First-principles data

Q: What does r²SCAN give for La<sub>3</sub>Mg<sub>4</sub>Ni<sub>4</sub> in No. 71?
A: The mean Bader atomic volume of lanthanum is 24.1 Å³, the mean Bader atomic volume of magnesium is 8.3 Å³ and the mean Bader atomic volume of nickel is 31.4 Å³.

Q: What does HSE06 give for Al<sub>4</sub>GeO<sub>8</sub> in No. 12?
A: The calculated bandgap energy is 5.95 eV.

Task: estimate the r²SCAN result for CrFeIr<sub>6</sub> in No. 123.
Answer: Cr 3d orbital occupancy per atom 5.0, occupied Cr 3d band center relative to the Fermi level -2.54 eV, Fe 3d orbital occupancy per atom 6.5, occupied Fe 3d band center relative to the Fermi level -3.56 eV, Ir 5d orbital occupancy per atom 7.9 and occupied Ir 5d band center relative to the Fermi level -3.63 eV

Task: estimate the r²SCAN result for Rb<sub>2</sub>TcO<sub>4</sub> in No. 62.
Answer: b-axis hole mass m<sub>h</sub>,b 3.0 m_e, hole mass parallel to the c-axis 6.5 m_e and hole effective mass along a 13 m_e

Task: estimate the r2SCAN+rVV10 result for Cs3Pu2HfTe6 in C2/m.
Answer: volume 38.9 Å3/atom

Task: estimate the an estimate of Ce³⁺'s light (r2SCAN+U ΔSCF and a learned potential's force constants) result for Rb<sub>2</sub>CaH<sub>4</sub> in No. 139.
Answer: predicted Stokes shift ΔS of the Ce³⁺ activator 0.30 eV and estimated spectral width of each of the two luminescence bands of trivalent cerium at room temperature 332 meV

Q: What does r2SCAN+rVV10 give for non-crystalline Ta<sub>0.69</sub>Ga<sub>0.26</sub>Bi<sub>0.05</sub>O<sub>2.19</sub> (remark: a learned potential made the glass)?
A: The electronic dielectric constant is 4.10 and the relative permittivity ε<sub>r</sub> (static) is 17.5.

Task: estimate the r²SCAN result for CuAuHgSiSe4 in I-4.
Answer: volume 23.9 Å3/atom

Task: estimate the r²SCAN result for Nb2Al3 in Fdd2.
Answer: mean Bader atomic volume of niobium 18.4 Å³ and mean Bader atomic volume of aluminum 14.8 Å³

Q: What does r2SCAN+U give for sodium iron double molybdate in No. 15?
A: The sodium electric field gradient (V<sub>zz</sub>) is 0.52 ×10²¹ V/m², the η<sub>Q</sub>(Na) is 0.65, the absolute value of eQV_zz/h at the sodium nucleus is 1.30 MHz, the highest nuclear quadrupole resonance frequency of sodium is 0.694 MHz, the iron electric field gradient (V<sub>zz</sub>) is 1.75 ×10²¹ V/m² and the η<sub>Q</sub>(Fe) is 0.80.

Task: estimate the r2SCAN+U result for SrMn(SO4)2 in R-3 (at 300 K).
Answer: phononic part of the thermal conductivity 1.7 W/m-K, isotopically pure κ<sub>ph</sub> 1.7 W/m-K, lattice contribution to the thermal conductivity with 100 nm grains 1.5 W/m-K, thermal diffusivity due to phonons 0.74 mm²/s, volumetric heat capacity at constant volume 2.27 MJ/(m³ K) and heat-capacity-weighted phonon–phonon linewidth in per cent of frequency 4.3

Q: What does r²SCAN give for MnCu<sub>6</sub>Al in No. 187?
A: The mean Bader atomic volume of manganese is 11.1 Å³, the mean Bader atomic volume of copper is 13.2 Å³ and the mean Bader atomic volume of aluminum is 7.4 Å³.

Task: estimate the r2SCAN+rVV10 result for silicon monotelluride in No. 36.
Answer: NN Si–Si separation 2.37 Å and NN Si–Te separation 2.54 Å

Q: What does OFR2 give for indium(II) telluride in No. 12?
A: The calculated largest energy gap near the Fermi level is 0.965 eV and the calculated ε(lowest unoccupied) − ε(highest occupied) is 0.965 eV.
Experiment gives InTe (I4/mcm) a band gap of 0.22 eV (polycrystal, optical absorption).

Q: What does r2SCAN+rVV10 give for Nb<sub>5</sub>Ga<sub>3</sub> in No. 140?
A: The volume is 16.7 Å3/atom.
Measurements on it find a volume of 16.78 Å³/atom (diffraction).

Q: What does r²SCAN give for Sr3Zn2Sn4 in C2/m?
A: The real dielectric function ε<sub>1</sub>(633 nm) is 8.4 and the imaginary part of the dielectric function at 633 nm is 21.